First-principles data

r²SCAN run on thallium magnesium fluoride Tl3Mg2F7 (I4/mmm, tetragonal) finished: effective mass of holes in the a–b plane = 0.99 mₑ
PBEsol run on aluminum tantalum oxide AlTaO4 (Cmmm, orthorhombic) finished: cell volume per atom = 10.4 Å^3/atom [experiment: AlTaO4 (C2/m): volume = 11.73 Å³/atom (diffraction)]
r²SCAN with HSE06 band edges run on PbUO2(SeO3)2 (Pmc21), interstitial Pb, in the growth that favours it most (remark: further charges may be stable) finished: formation energy (charge +2, Fermi level at VBM) = -2.54 eV
r²SCAN run on Y3ZrRh4 intermetallic (P4/mmm, tetragonal) finished: plasma frequency along the a axis = 3.6 eV, c-axis plasma frequency = 5.0 eV
r²SCAN+SOC run on CaF2-type CrO2 finished: maximum local spin moment = 2.290 μB, magnitude of the largest atomic orbital magnetic moment = 0.023 μB
r²SCAN run on palladium platinum boride Pd2Pt6B (Fm-3m, cubic) finished: ħω_p = 5.58 eV, root mean square (RMS) electron velocity on the Fermi surface = 3.71 ×10⁵ m/s, product of electrical resistivity ρ and carrier mean free path λ = 6.90 ×10⁻¹⁶ Ω m²
r²SCAN run on ZrPdZn2 intermetallic (P21/m, monoclinic) finished: ħω_p = 3.81 eV, root mean square (RMS) electron velocity on the Fermi surface = 3.58 ×10⁵ m/s, product of electrical resistivity ρ and carrier mean free path λ = 13.5 ×10⁻¹⁶ Ω m², smallest principal plasma frequency = 3.63 eV, Drude plasma energy (maximum over directions) = 3.92 eV, product of resistivity and electron mean free path along the most favourable axis = 12.7 ×10⁻¹⁶ Ω m²
HSE06+SOC run on bismuth indium telluride BiInTe (Pnma, orthorhombic), electron transport finished: highest power factor normalised by the relaxation time at 300 K with a Seebeck coefficient of magnitude no less than 100 microvolts per K = 5.3 ×10¹⁰ W/(m K² s)
r²SCAN+rVV10 run on C5H8N2O4S (P21/c) finished: average electron effective mass = 16.00 mₑ
r²SCAN on a learned potential's paths run on antiperovskite SnCa3O (Pm-3m, cubic), interstitial calcium diffusion, ion charge: 2, path: the easiest that leads in all three directions finished: Em (3D) = 0.32 eV
r²SCAN+rVV10 with HSE06 band edges run on YNbO4(010) with a Ca3BN3(110) overlayer finished: hole barrier from Ca3BN3 into YNbO4 = 3.38 eV, electron barrier from YNbO4 into Ca3BN3 = -0.508 eV
r²SCAN+rVV10 shifted to the HSE06 gap run on Rb3Ge2Br7 (P21/c, monoclinic) finished: long-wavelength refractive index = 1.95, optical dielectric constant = 3.81, real refractive index (589 nm) = 2.03, long-wavelength birefringence = 0.061, birefringence at 589 nm = 0.087, Abbe's number = 16
r²SCAN run on BaZn2Hf2O7 (I4/mmm) finished: Bader volume averaged over Ba sites = 22.3 Å3, Bader volume averaged over Zn sites = 9.0 Å3, Bader volume averaged over Hf sites = 9.7 Å3, Bader volume averaged over O sites = 13.3 Å3
r²SCAN run on Y2Ni2Cu intermetallic (C2/c, monoclinic) finished: Fermi-level DOS projected onto Y 4d orbitals (per eV per Y atom) = 0.85, Fermi-level DOS projected onto Ni 3d orbitals (per eV per Ni atom) = 0.43, Fermi-level DOS projected onto Cu 3d orbitals (per eV per Cu atom) = 0.10
HSE06 run on gadolinium bismuth oxide GdBiO3 (R-3, rhombohedral) finished: computed bandgap = 3.89 eV [experiment: GdBiO3 (fluorite-type cubic, Fm-3m): band gap = 2.25 eV (powder, UV-Vis diffuse reflectance)]
r²SCAN run on PtK2Te3O12 (R-3m, rhombohedral) finished: Vzz at the K nucleus = 0.47 ×10²¹ V/m², EFG asymmetry (K) = 0.00, modulus of the potassium nuclear quadrupole coupling e²Qq/h = 0.681 MHz, highest nuclear quadrupole resonance frequency of potassium = 0.341 MHz, Vzz at the Te nucleus = -17.7 ×10²¹ V/m², EFG asymmetry (Te) = 0.09
the Boltzmann equation for a metal (r²SCAN, scaled by Ziman's formula, with PBEsol's spin-orbit correction) run on Y3Pd7Au2 intermetallic (Cmmm, orthorhombic), spin-orbit: if heavy finished: phonon-limited resistivity at 77 K from the Ziman formula (r2SCAN, including any spin-orbit correction) = 1.16 μΩ cm
r²SCANh run on C5H10N2Se2 (C2/c, monoclinic), lattice fixed to that of C5H10N2S2 finished: computed minimum direct band gap = 3.610 eV
r²SCAN run on Zr4In5Al2 intermetallic (P2/m, monoclinic) finished: Vzz at the Al nucleus = 1.18 ×10²¹ V/m², EFG asymmetry (Al) = 0.86, modulus of the aluminum nuclear quadrupole coupling e²Qq/h = 4.18 MHz, highest nuclear quadrupole resonance frequency of aluminum = 1.13 MHz
r²SCAN run on In3Ga2Sn2 (C2/m) finished: reflectance at 450 nm = 84 %, reflectance at 550 nm = 84 %, reflectance at 633 nm = 83 %, reflectance at 650 nm = 83 %
r²SCAN run on MgAg2Cu intermetallic (I4/mmm, tetragonal), +2.4% biaxial strain parallel to (110) (remark: doubtful) finished: strain energy = 8.150 meV per atom
r²SCAN run on ordered K2ZnSn0.5Ge0.5 (Amm2, orthorhombic) finished: elastic constant C11 = 27.2 GPa, elastic constant C12 = 5.4 GPa, elastic constant C13 = 17.9 GPa, elastic constant C22 = 36.0 GPa, elastic constant C23 = 6.5 GPa, elastic constant C33 = 32.2 GPa
r²SCAN run on Y2NiRu3 intermetallic (R-3m, rhombohedral) finished: EPC constant λ = 0.50, partial λ of the lowest three phonon branches relative to λ_tot = 28 %, superconducting Tc = 1.1 K, superconducting critical temperature Tc (anisotropic calculation) = 2.1 K, Tc^McMillan = 1.2 K, Tc (Allen-Dynes) = 1.2 K
GW (G0W0 from r²SCAN) run on zirconium selenide ZrSe3 (P21/m, monoclinic) finished: computed bandgap = 1.30 eV [experiment: optical gap = 1.25 eV (ZrSe3 type)]